DFT results

1. GaInSSe2 (R3m): PET-OMat-S+D3(BJ) (machine-learned potential) cell volume per atom 24.3 Å³ per atom
2. GaMo3N5 (Cm): DFT (r2SCAN) cell volume per atom 10.4 Å³ per atom
3. Al7Ga4La3 (C2/m): DFT (r2SCAN) cell volume per atom 20.5 Å³ per atom
4. V2ScYO8 (I-4m2): GAM cell volume per atom 12.9 Å³ per atom
5. Rh2MgLi3O6 (C2/m): DFT (r2SCAN) cell volume per atom 9.1 Å³ per atom
6. InSe (Pnnm): DFT (r2SCAN) cell volume per atom 27.7 Å³ per atom
7. Pd4Nb4Si3Ge (Pm), under uniaxial strain of -3.6% in the [010] direction: DFT-PBEsol cell volume per atom 14.9 Å³ per atom
8. RhV8 (I4/mmm): DFT (r2SCAN) cell volume per atom 13.2 Å³ per atom
9. CoMnGe (Ima2): DFT (r2SCAN) cell volume per atom 12.9 Å³ per atom
10. Ga2Se5 (C2/m): r2SCAN+D3(BJ) cell volume per atom 24.9 Å³ per atom
11. TiSnSSe3 (Pm): r2SCAN+rVV10 cell volume per atom 23.9 Å³ per atom
12. MoFe2Sr3O9 (C2/m): DFT (r2SCAN) cell volume per atom 12.2 Å³ per atom
13. La3NiO (Pm-3m): vdW-DF2 cell volume per atom 26.4 Å³ per atom
14. Cs2I2S5O (Cm): DFT-PBEsol cell volume per atom 28.7 Å³ per atom
15. Ru2Co15Lu2 (R-3m): DFT-PBEsol cell volume per atom 12.2 Å³ per atom
16. Ca3La3B5O15 (P63mc): DFT (r2SCAN) cell volume per atom 11.8 Å³ per atom [experiment: volume 11.81 Å³/atom (diffraction)]
17. InZn23Cd8NTe31 (P1): HSEsol cell volume per atom 28.8 Å³ per atom
18. Hg6S3SeTe2 (C2/m): DFT-PBEsol cell volume per atom 23.0 Å³ per atom
19. AlFe2Zr2 (Immm), under uniaxial strain of +1.5% in the [100] direction: HSE12 cell volume per atom 16.0 Å³ per atom
20. UBC (uranium boron carbide) (Cmcm), biaxially strained by +0.8% in the (001) plane: hybrid DFT (HSE06) cell volume per atom 11.5 Å³ per atom
21. TaRhCu4 (F-43m): DFT-PBEsol cell volume per atom 12.4 Å³ per atom
22. AuAlSnTe4 (I-4): HSE06+D3 cell volume per atom 30.5 Å³ per atom
23. CdNa4OF4 (P42/m): DFT (r2SCAN) cell volume per atom 12.3 Å³ per atom
24. CuNi14Mo (P4/mmm): DFT (r2SCAN) cell volume per atom 10.8 Å³ per atom
25. Sc3TeS2 (P-3m1): rev-vdW-DF2 cell volume per atom 22.2 Å³ per atom
26. Ge2N2O (Cmc21): OFR2 cell volume per atom 13.8 Å³ per atom [experiment: volume 13.68 Å³/atom (diffraction)]
27. Ba2MgZn4Si3 (P-4m2): DFT (r2SCAN) cell volume per atom 21.4 Å³ per atom
28. RhRuLaP2 (I-4m2): DFT (r2SCAN) cell volume per atom 17.9 Å³ per atom
29. InAlSe3 (Cmc21): r2SCAN+rVV10 cell volume per atom 25.7 Å³ per atom
30. CdMg3O4 (Cmmm), at 10 GPa: DFT-PBEsol cell volume per atom 9.8 Å³ per atom
31. PuCaTlBr6 (P-31c): r2SCAN+U cell volume per atom 38.2 Å³ per atom
32. Na2AuCoO4 (Cm): hybrid DFT (HSE06) cell volume per atom 14.3 Å³ per atom